With r2SCAN+rVV10, we obtain for rock-salt NiO (100)/body-centered cubic Ag3PO4 (110) an ideal work of separation (W_sep) of 1.12 J m⁻², a smallest cross-interface atomic separation of 2.09 Å and a potential step due to the interface dipole of -0.300 eV.
With r2SCAN+rVV10, we obtain for hexagonal Mg (0001)/cubic LaTe (100) an ideal work of separation (W_sep) of 0.786 J m⁻², a smallest cross-interface atomic separation of 2.99 Å and a work function of the film minus that of the substrate of 1.09 eV.
Calculations on Mg17Zn11Al [Cm] with DFT (r2SCAN) yield an E_form of -0.1 eV/atom.
With DFT (r2SCAN), we obtain for Pr3ReO7 [Cmcm, No. 63] an E_form of -3.0 eV/atom.
With DFT (r2SCAN), we obtain for Y3MgAg4 [P4/mmm] an imaginary part of the interband dielectric function at 3 eV of 7.4 and an imaginary part of the interband dielectric function at 5 eV of 5.7.
With HSE06 + spin-orbit coupling, we obtain for Ag2GeSeS2 [Cmc21, No. 36] an intrinsic σ/τ at 900 K of 0.00091 ×10¹⁸ per Ω m s.
With DFT (r2SCAN), we obtain for cobalt at an interstitial site (Co_{i}) in amorphous ZrO2 (avg. over sites) (remark: the same calculation in HSE06 failed its lab check; a learned potential made the glass) a (4+/3+) charge transition level above the VBM of 0.35 eV, a (3+/2+) charge transition level above the VBM of 0.94 eV, a (2+/+) charge transition level above the VBM of 2.35 eV and a (+/0) charge transition level above the VBM of 3.30 eV.
With DFT (r2SCAN), we obtain for Ta2FeCoRh2Zn2 [P-4m2] a theoretical E_g^SOC of 0.00 eV.
Calculations on B2 MnPd [Pm-3m, No. 221] (biaxially strained by -1.2% in the (001) plane) with OFR2 (remark: not the ground state) yield a total magnetic moment per atom of 2.2 Bohr magnetons per atom.
With DFT (r2SCAN), we obtain for PtSnS [Pca21] (at 300 K) a heat-carrier mean free path (median) of 110 nm, a median group speed of heat-conducting phonon modes of 2.3 km s⁻¹ and a median phonon lifetime (heat-carrying modes) of 42 ps.
With DFT (r2SCAN), we obtain for Pb2MgZnSe4 [Pmmm, No. 47] (using the Pb2CdZnSe4 cell parameters) a theoretical band gap E_g of 0.0 eV.
With DFT (r2SCAN), we obtain for Ni6InSb [P4/mmm, No. 123] a DOS within ~0.2 eV of E_F of 0.693 states/eV per atom.
Calculations on C6H13ClN2 [Cmc21, No. 36] with r2SCAN+rVV10 yield a m_h* along c of 9.1 m0 and an a-axis hole mass m_h,a of 24 m0.
With r2SCAN+rVV10, we obtain for C28H22Br4O4 [P-1] a Bader volume averaged over C sites of 9.2 Å^3, a Bader volume averaged over H sites of 6.0 Å^3, a Bader volume averaged over O sites of 15.5 Å^3 and a Bader volume averaged over Br sites of 34.6 Å^3.
With r2SCAN+rVV10, we obtain for KLiLa2Br8 [P2/m, No. 10] a conduction-band effective mass of 42.00 m0.
With DFT (r2SCAN), we obtain for Ta2V3W [R-3m, No. 166] a total DOS at the Fermi energy calculated with SOC of 0.31 per eV per atom and an E_coh with spin-orbit coupling of 6.26 eV/atom.
With DFT (r2SCAN), we obtain for LaPdGa5 [P4/mmm, No. 123] an elastic shear modulus of 42.9 GPa, a modulus of elasticity in tension of 109 GPa, a Poisson's ratio (μ) of 0.27, a volumetric mass density of 7.10 g/cc, a bulk modulus of 78.3 GPa and a universal elastic anisotropy (A_U) of 0.19.
Calculations on Ti5Fe7Sb4 [P-43m, No. 215] (double counting: fixed, bands: r2scan, kelvin: 600) with r2SCAN+DMFT at 600 K with a fixed double counting yield a resistivity change with the assumed scattering rate scaled by 0.1 of 22 % and a κ_el (DMFT, PM phase, T = 600 K) of 5.7 W/mK.
With DFT (r2SCAN), we obtain for ZnTe [F-43m] (-1.5% biaxial strain in the (001) plane) a V/N of 28 A^3/atom. In the lab, unstrained ZnTe (F-43m) shows a volume of 28.22 Å³/atom (diffraction).
Calculations on electrons in MgHg2Se3 [Imm2] with r2SCAN + spin-orbit coupling (remark: The undoped crystal's own electrons and holes change the coefficient by 10 μV/K or more up to 10¹⁸ per cm³ at 900 K, and the second set's often at heavier doping and lower temperature too. Those values hang on the gap, and on giving electrons and holes the same relaxation time. r2SCAN usually makes a gap too narrow. HSE06 gives these bands a gap of 0.88 eV) yield a Seebeck coefficient S at T = 900 K and doping concentration 1e+18 cm⁻³ of -224 μV/K and a Seebeck coefficient S at T = 900 K and doping concentration 1e+19 cm⁻³ of -151 μV/K.
With hybrid DFT (HSE06), we obtain for a (11-20) slab of AgCuAl4 [P3m1, No. 156] (5.7 Å thick film) (remark: doubtful: it includes the strain energy of another functional's geometry) a γ_surf of 1.0 J m⁻².
With DFT (r2SCAN), we obtain for Ni8PdS8 [Fm-3m, No. 225] a V/N of 15 A^3/atom.
With hybrid DFT (HSE06), we obtain for a (001) slab of marcasite-type ruthenium diantimonide (half a plane of RuSb2 termination above RuSb2, from the bulk band edges) a surface electron affinity (EA) of 4.0 eV.
Calculations on iron phosphate (FePO4) [P21/c, No. 14] with r2SCAN+U yield a total magnetic moment per atom of 0.0 Bohr magnetons per atom.
With RS-DDH, we obtain for SrMgO4 [C2, No. 5] (+1.5% biaxial (100) strain at constant perpendicular cell length) a theoretical direct band gap of 6.450 eV and a median optical transition energy E_med of 12.97 eV.
With DFT (r2SCAN), we obtain for Pd3Pt2Ga2 [C2/m, No. 12] an elastic constant C11 of 229 GPa, an elastic constant C12 of 188 GPa, an elastic constant C13 of 130 GPa, an elastic constant C22 of 240 GPa, an elastic constant C23 of 143 GPa and an elastic constant C33 of 226 GPa.
Calculations on Y3PtGe3 [C2/m, No. 12] with DFT (r2SCAN) yield a maximum ρλ over the transport axes of 34.3 ×10⁻¹⁶ Ω m².
With r2SCAN+U, we obtain for Nb3W(PO4)6 [R3, No. 146] an E_form of -2.6 eV/atom.
With r2SCAN+rVV10, we obtain for hafnium tungstate (HfW2O8) [P-3m1, No. 164] a m_e* in the ab plane of 0.68 m0 and an effective electron mass in the c direction of 4.6 m0.
With MACE-MPA-0 (machine-learned potential), we obtain for TiCr2AlC2 [P63/mmc] a bulk elastic modulus of 210 GPa.
With DFT (r2SCAN), we obtain for LaGaV2O8 [P-3m1, No. 164] a La-site V_zz of -32.2 ×10²¹ V/m², a η_Q(La) of 0.00, an abs(C_Q) for La of 161 MHz, a highest NQR transition frequency for La of 34.4 MHz, a Ga-site V_zz of -2.34 ×10²¹ V/m² and a η_Q(Ga) of 0.00.
Calculations on Ti3Mn4P4 [Immm, No. 71] with DFT (r2SCAN) yield a density of states at the Fermi level of 0.56 per eV per atom.